{"compound": "titanium dioxide-II", "space_group": "#60", "method": "r²SCAN", "volume per atom [A^3/atom]": 10.3, "expt.": "TiO2 (P42/mnm): volume = 10.41 Å³/atom (diffraction)"}
{"compound": "LaPd₂SbP", "space_group": "#129", "method": "r²SCAN", "volume per atom [A^3/atom]": 20.5}
{"compound": "BaAuO₂", "space_group": "#12", "method": "r²SCAN", "volume per atom [A^3/atom]": 18.1}
{"compound": "Cs₂RbScBr₆", "space_group": "#59", "method": "r2SCAN+rVV10", "volume per atom [A^3/atom]": 39.8}